Computed values

Within MACE-MPA-0 (machine-learned potential), Eu2HfZrP4 in P2/m (remark: not the ground state) is found to have a volume of 21.7 Å³/atom.
Within r2SCAN meta-GGA, Sc2HgN in Cmcm is found to have a volume of 16.3 Å³/atom.
InAsS3 in Pnma was studied in r2SCAN+rVV10, where its volume equals 23.1 Å³/atom.
InRu2O6 in P321 was studied in r2SCAN meta-GGA, where its volume equals 11.0 Å³/atom.
NiO2 in Pnma was studied in r2SCAN+U+rVV10, where its volume equals 8.9 Å³/atom.
When VSi2 (P6422) is measured, the volume is 12.82 Å³/atom (diffraction). Within r2SCAN meta-GGA, VSi2 in Fddd is found to have a volume of 12.5 Å³/atom.
Experimentally, unstrained CuGaCl4 (P-42c) has a volume of 24.90 Å³/atom (288 K, diffraction). Within r2SCAN meta-GGA, CuGaCl4 in I-4 (-2% (001) biaxial strain) is found to have a volume of 24.6 Å³/atom.
Within r2SCAN+rVV10, Ga2V4O9 in P-3c1 is found to have a volume of 9.9 Å³/atom.
Mg2ZnTe3 in Cmc2_1 was studied in GGA-PBEsol, where its volume equals 31.5 Å³/atom.
Ag4SrP2 in R-3m was studied in PET-OMat-S (machine-learned potential), where its volume equals 20.1 Å³/atom.
Within HSE06 hybrid DFT, Ba5Re3O11 in Immm is found to have a volume of 14.8 Å³/atom.
HgZnSe2 in Ima2 was studied in HSE06 hybrid DFT, where its volume equals 26.2 Å³/atom.
NaAg2TcF8 in P2/m was studied in r2SCAN+rVV10, where its volume equals 14.2 Å³/atom.
V3Ru2Rh in P4/mmm was studied in r2SCAN meta-GGA, where its volume equals 13.6 Å³/atom.
Y6SbTe3Se2 in C2/m was studied in r2SCAN+rVV10, where its volume equals 27.3 Å³/atom.
Within PET-OMat-S (machine-learned potential), NiIn4 in Im-3m is found to have a volume of 23.7 Å³/atom.
As measured, K3Ag2F7 (Ccce) has a volume of 17.08 Å³/atom (293 K, diffraction). Within r2SCAN meta-GGA, K3Ag2F7 in Ccce is found to have a volume of 16.9 Å³/atom.
Y5Mg8Cu5 in Pmma was studied in r2SCAN meta-GGA, where its volume equals 21.6 Å³/atom.
YOs2Ge2 in I4/mmm was studied in GGA-PBEsol, where its volume equals 17.4 Å³/atom.
Within r2SCAN+rVV10, PdS2Br6 in P-1 is found to have a volume of 28.3 Å³/atom.
Within r2SCAN+rVV10, ZnGeSb2 in P2_1/m is found to have a volume of 28.2 Å³/atom.
Sc6As3TeSe2 in C2/m was studied in r2SCAN meta-GGA, where its volume equals 21.3 Å³/atom.
Within r2SCAN meta-GGA, Sc4CoPt in C2/c is found to have a volume of 19.9 Å³/atom.
MoCd4 in Im-3m was studied in WC, where its volume equals 25.7 Å³/atom.